First-principles data

Within DFT (r2SCAN), ordered Ga0.2Al0.8P [I-4] is found to have a V/N of 20.5 A^3/atom. Within rev-vdW-DF2, Pd2Te3 [P63/mmc] is found to have a V/N of 23.5 A^3/atom. ordered ZnS0.5Te0.5 [P3m1] (-1.2% biaxial strain in the (11-20) plane) was studied in DFT (r2SCAN), where its V/N equals 23.6 A^3/atom. Sr5As2OSe [Cmc21] was studied in r2SCAN+rVV10, where its V/N equals 28.4 A^3/atom. LiLuF4 [I41/a] was studied in DFT (PBE), where its V/N equals 11.9 A^3/atom. Li6Co2OF11 [P1] was studied in r2SCAN+U, where its V/N equals 10.0 A^3/atom. Within SevenNet-l3i5 (machine-learned potential), HfPt6Ga [P4/mmm] is found to have a V/N of 15.9 A^3/atom. In experiments on Bi2Se2Te (R-3m) at ambient pressure, the volume is 29.43 Å³/atom (diffraction). Within rev-vdW-DF2, skippenite (Bi2Se2Te) (at 6 GPa) is found to have a V/N of 27.5 A^3/atom. C30H28B2N2O4 [P-1] was studied in r2SCAN+rVV10, where its V/N equals 8.8 A^3/atom. Within DFT (r2SCAN), Ca2MgAgN [P4/mmm] is found to have a V/N of 20.4 A^3/atom. Within OFR2, Au2AgSn [P4/mmm] is found to have a V/N of 18.9 A^3/atom. Mg2Cd3S5 [R-3m] was studied in r2SCAN+SOC, where its V/N equals 19.2 A^3/atom. As measured, MgIn2S4 (Fd-3m) has a volume of 21.80 Å³/atom (diffraction). MgIn2S4 [P-42m] was studied in hybrid DFT (HSE06), where its V/N equals 25.5 A^3/atom. In the lab, CdTe (F-43m) shows a volume of 34.01 Å³/atom (diffraction). Within vdW-DF3-opt1, CdTe [R3m] is found to have a V/N of 34.8 A^3/atom. AgInSiS4 [I-4] was studied in hybrid DFT (HSE06), where its V/N equals 24.5 A^3/atom. Sr2W2O7 [C2/c] was studied in r2SCAN+U, where its V/N equals 13.5 A^3/atom. Within DFT (r2SCAN), FeRh4IrPt2 [P2/m] is found to have a V/N of 14.1 A^3/atom. Within DFT (r2SCAN), ErFeIr [Imma] is found to have a V/N of 16.9 A^3/atom. In the lab, SiAs2 (Pa-3) shows a volume of 18.21 Å³/atom (diffraction). pyrite-type SiAs2 was studied in DFT (PBEsol), where its V/N equals 18.3 A^3/atom. Within DFT (r2SCAN), Zr5AlPb2 [I4/mcm] is found to have a V/N of 22.4 A^3/atom. Sc2HfRu3 [P-3m1] was studied in DFT (r2SCAN), where its V/N equals 16.4 A^3/atom. Ga2PBi [I-42d] was studied in DFT (r2SCAN), where its V/N equals 25.3 A^3/atom. Within DFT (r2SCAN), Nb4Mo [I4/m] is found to have a V/N of 17.5 A^3/atom. Within DFT (r2SCAN), GaMoSbO6 [P42nm] is found to have a V/N of 11.0 A^3/atom. YPdAl5 [P4/mmm] (+1% uniaxial strain along [100]) was studied in DFT (PBEsol), where its V/N equals 18.1 A^3/atom. MgAl3C2N [P63/mmc] was studied in r2SCAN+rVV10, where its V/N equals 11.0 A^3/atom. KSrF3 [Pnma] was studied in DFT (r2SCAN), where its V/N equals 18.9 A^3/atom. Within PET-OMAD-S+D3(BJ) (machine-learned potential), HfSeS [P-3m1] (2 + 2 superlattice) is found to have a V/N of 21.4 A^3/atom. Within DFT (r2SCAN), Nb6MnCu [I4/mmm] is found to have a V/N of 16.8 A^3/atom. Ga3AlP3As [Amm2] was studied in PET-OMAD-S (machine-learned potential), where its V/N equals 20.8 A^3/atom. Within DFT (PBEsol), GaIn4BAs6 [Cm] is found to have a V/N of 24.4 A^3/atom. CaCo5As3 [Cmcm] was studied in DFT (r2SCAN), where its V/N equals 14.3 A^3/atom.